DFT results

VC (Cmcm, #63) by PBEsol+DMFT -> coefficient of the T-linear term in the electronic heat capacity 2.684 mJ/(mol K²); vs expt.: VC (Fm-3m): Sommerfeld coefficient 3.14 mJ/(mol K²) (nearly stoichiometric composition)
NiAuSn (I4/mmm, #139) by PBEsol+DMFT -> coefficient of the T-linear term in the electronic heat capacity 6.234 mJ/(mol K²)
NiSe2 (R-3m, #166), on the lattice of NiS2 by PBEsol+DMFT -> coefficient of the T-linear term in the electronic heat capacity 4.980 mJ/(mol K²); vs expt.: unstrained NiSe2 (Pa-3): Sommerfeld coefficient 8.49 mJ/(mol K²) (by heat capacity)
NbWCo8 (P4/m, #83) by PBEsol+DMFT -> coefficient of the T-linear term in the electronic heat capacity 76.37 mJ/(mol K²)
CoN (P63mc, #186) by PBEsol+DMFT -> coefficient of the T-linear term in the electronic heat capacity 4.544 mJ/(mol K²)
Mn2AlB2 MAB phase, +2% uniaxial strain along [100], other dimensions held by PBEsol+DMFT -> coefficient of the T-linear term in the electronic heat capacity 19.745 mJ/(mol K²)
CaRu2P2 (I4/mmm, #139), on the lattice of CaCo2P2 by PBEsol+DMFT -> coefficient of the T-linear term in the electronic heat capacity 3.810 mJ/(mol K²)
Zr3VN (C2/m, #12) by PBEsol+DMFT -> coefficient of the T-linear term in the electronic heat capacity 12.700 mJ/(mol K²)